compound; space group; case; functional; remark; result; measured
PdAu2O4; P4/ncc; -; r²SCAN; -; "isochoric heat capacity (50 K) 26.6 J/(mol K); isochoric heat capacity (100 K) 64.4 J/(mol K); isochoric heat capacity (200 K) 109.2 J/(mol K); isochoric heat capacity (298 K) 134.4 J/(mol K); isochoric heat capacity (600 K) 161.7 J/(mol K); isochoric heat capacity (1000 K) 170.1 J/(mol K)"; -
BiMn(AsO4)2; Imm2; -; r²SCAN; -; "energy above hull 169 meV/atom; cohesive energy 4.20 eV/atom; states at Fermi level 0.25 per eV per atom; unenhanced Sommerfeld coefficient 7.0 mJ/(mol K²); density 5.92 g/cm³; formation energy with spin-orbit coupling -1.322 eV/atom"; -
Hf2O; P-3m1, trigonal; -; GGA-PBEsol; -; "lowest optical phonon at the zone centre (negative if imaginary) 92.60 cm⁻¹; mean linear thermal expansion coefficient at 300 K 8.048 10⁻⁶/K; thermal expansion coefficient across the c axis at 300 K 6.582 10⁻⁶/K; thermal expansion coefficient along the c axis at 300 K 10.98 10⁻⁶/K; mean Grüneisen parameter at 300 K 1.847; heat capacity at constant pressure at 300 K 69.09 J/(mol K)"; -
Zr3Ag2; I4/mmm, tetragonal; -; r²SCAN; -; "energy above hull 44 meV/atom; cohesive energy 4.63 eV/atom; states at Fermi level 0.88 per eV per atom; unenhanced Sommerfeld coefficient 10.40 mJ/(mol K²); density 7.89 g/cm³"; -
Ni3Ga7 with 2/6 of the Ni sublattice occupied by Ag and 7/14 of the Ga sublattice by Bi; -; -; r²SCAN; it fails the test of stability; "volume change on forming from the elements -5.82 %; heat of formation 0.0180 eV/atom; energy above competing phases 0.24 eV/atom"; -
Ba3InCl3F6; P63/m, hexagonal; -; r²SCAN; -; "vibrational entropy (50 K) 51 J/(mol K); vibrational entropy (100 K) 150 J/(mol K); vibrational entropy (200 K) 312 J/(mol K); vibrational entropy (298 K) 425 J/(mol K); vibrational entropy (600 K) 642 J/(mol K); vibrational entropy (1000 K) 805 J/(mol K)"; -
La6CoRhPt2; R3; -; r²SCAN; -; "energy above hull 101 meV/atom; cohesive energy 5.15 eV/atom; states at Fermi level 0.81 per eV per atom; unenhanced Sommerfeld coefficient 19.0 mJ/(mol K²); density 7.70 g/cm³; formation energy with spin-orbit coupling -0.618 eV/atom"; -
Al2Si2O7; C2/c, monoclinic; -; r²SCAN; -; "vibrational entropy (50 K) 3 J/(mol K); vibrational entropy (100 K) 21 J/(mol K); vibrational entropy (200 K) 75 J/(mol K); vibrational entropy (298 K) 132 J/(mol K); vibrational entropy (600 K) 273 J/(mol K); vibrational entropy (1000 K) 399 J/(mol K)"; Al2Si2O7 (metakaolinite): standard entropy 32.8 cal/(mol K) (298 K)
Zr6NiZn2; P-62m, hexagonal; -; r²SCAN; -; "energy above hull 21 meV/atom; cohesive energy 4.86 eV/atom; states at Fermi level 0.92 per eV per atom; unenhanced Sommerfeld coefficient 19.53 mJ/(mol K²); density 6.87 g/cm³"; -
Ba2YCu2CoO7; Pmmm, orthorhombic; -; r²SCAN; -; "energy above hull 32 meV/atom; cohesive energy 5.27 eV/atom; states at Fermi level 0.17 per eV per atom; unenhanced Sommerfeld coefficient 5.3 mJ/(mol K²); density 6.33 g/cm³"; -
NiAgCu6; Pmm2; -; PBEsol+DMFT; -; electronic heat capacity coefficient γ 10.112 mJ/(mol K²); -
Cr4FeAl2O; P-3m1, trigonal; -; PBEsol+DMFT; -; electronic heat capacity coefficient γ 46.920 mJ/(mol K²); -
Co4PtPd4; I4/mmm, tetragonal; -; PBEsol+DMFT; -; electronic heat capacity coefficient γ 293.94 mJ/(mol K²); -
Sr2Rh4SnGe3; P-4m2, tetragonal; -; r²SCAN; -; "energy above hull 76 meV/atom; cohesive energy 4.76 eV/atom; states at Fermi level 0.46 per eV per atom; unenhanced Sommerfeld coefficient 10.8 mJ/(mol K²); density 7.87 g/cm³; formation energy with spin-orbit coupling -0.729 eV/atom"; -
CePd2Al3; P6/mmm, hexagonal; -; r²SCAN; -; "cohesive energy 4.69 eV/atom; states at Fermi level 0.59 per eV per atom; unenhanced Sommerfeld coefficient 8.28 mJ/(mol K²); density 6.63 g/cm³"; Sommerfeld coefficient 379.8 mJ/(mol K²)
TiCu4In; F-43m; -; r²SCAN; -; "energy above hull 20 meV/atom; cohesive energy 3.86 eV/atom; states at Fermi level 0.54 per eV per atom; unenhanced Sommerfeld coefficient 7.68 mJ/(mol K²); density 8.34 g/cm³"; -
CaAu2InGa; P4/nmm, tetragonal; -; r²SCAN; -; "energy above hull 59 meV/atom; cohesive energy 3.38 eV/atom; states at Fermi level 0.39 per eV per atom; unenhanced Sommerfeld coefficient 4.65 mJ/(mol K²); density 9.27 g/cm³; formation energy with spin-orbit coupling -0.559 eV/atom"; -
CaCu3O4; Cmmm; -1.5% uniaxial strain along [010]; PBEsol+DMFT; -; electronic heat capacity coefficient γ 25.152 mJ/(mol K²); -
K3SbSeS3; R3c; -; r2SCAN+rVV10; -; "isochoric heat capacity (50 K) 76.8 J/(mol K); isochoric heat capacity (100 K) 136.0 J/(mol K); isochoric heat capacity (200 K) 176.0 J/(mol K); isochoric heat capacity (298 K) 188.0 J/(mol K); isochoric heat capacity (600 K) 196.8 J/(mol K); isochoric heat capacity (1000 K) 198.4 J/(mol K)"; -
BiInTa2O8; P-1, triclinic; -; r²SCAN; -; "vibrational entropy (50 K) 23 J/(mol K); vibrational entropy (100 K) 74 J/(mol K); vibrational entropy (200 K) 176 J/(mol K); vibrational entropy (298 K) 262 J/(mol K); vibrational entropy (600 K) 443 J/(mol K); vibrational entropy (1000 K) 589 J/(mol K)"; -
YbAgAuSi2; I-4m2, tetragonal; -; r²SCAN; -; "energy above hull 23 meV/atom; cohesive energy 4.00 eV/atom; states at Fermi level 0.42 per eV per atom; unenhanced Sommerfeld coefficient 4.95 mJ/(mol K²); density 9.63 g/cm³; formation energy with spin-orbit coupling -0.482 eV/atom"; -
Ga7AlP8; F-43m, cubic; -; r²SCAN; -; "volume at 300 K 20.45 Å³/atom; density at 300 K 3.87 g/cm³; static bulk modulus 88 GPa; bulk modulus at 0 K 87 GPa; bulk modulus at 300 K 86 GPa; heat capacity at constant pressure at 300 K 346 J/(mol K)"; -
L10 CoNi; P4/mmm; -; PBEsol+DMFT; -; electronic heat capacity coefficient γ 41.30 mJ/(mol K²); -
YCu2; P6/mmm; -; r²SCAN; -; "energy above hull 9 meV/atom; cohesive energy 4.21 eV/atom; states at Fermi level 0.51 per eV per atom; unenhanced Sommerfeld coefficient 3.60 mJ/(mol K²); density 6.57 g/cm³"; YCu2 (Imma): Sommerfeld coefficient 8.19 mJ/(mol K²) (from 1.5 to 300 K, from the heat capacity, on a polycrystal)